formula & space group & system & lab value & functional & result \\
\hline
PtSbTe & P213 & - & - & r²SCAN+rVV10, from the optical spectrum & plasma energy of the free electrons 4.01 eV \\
3R-copper gallium oxide & - & under biaxial strain of +2.4% in the (0001) plane & - & PET-OMat-S (machine-learned potential) & mean lattice thermal conductivity at 300 K 13.96 W/(m K); lattice thermal conductivity across the c axis at 300 K 9.428 W/(m K); lattice thermal conductivity along the c axis at 300 K 23.04 W/(m K); mean lattice thermal conductivity at 300 K with a single isotope of each element 14.12 W/(m K) \\
calcium silicon nitride (CaSiN2) & Cc, no. 9 & - & - & r²SCAN+rVV10 & formation energy -1.49 eV per atom \\
SnSi7 & I-42m & on the lattice of GeSi7 & - & r²SCAN & theoretical smallest direct gap 0.724 eV \\
Re2C & P63/mmc & - & - & GGA-PBEsol & magnetic moment 0.00 μB per atom \\
zincblende boron phosphide & - & ε_[111] = -0.5%, uniaxial & unstrained BP (F-43m): volume = 11.68 Å³/atom (diffraction) & GFN1-xTB (tight binding) & volume 11.9 Å³ per atom \\
VCrCsF6 & Imma, no. 74 & - & - & r²SCAN & largest atomic moment 2.62 μB; magnetisation 0.49 T; size of the spin polarisation at Fermi level 100 %; lead of parallel spins over the best other order 8 meV per magnetic atom \\
BaMn2SnBi & P4/nmm & - & - & r²SCAN & formation energy -0.45 eV per atom \\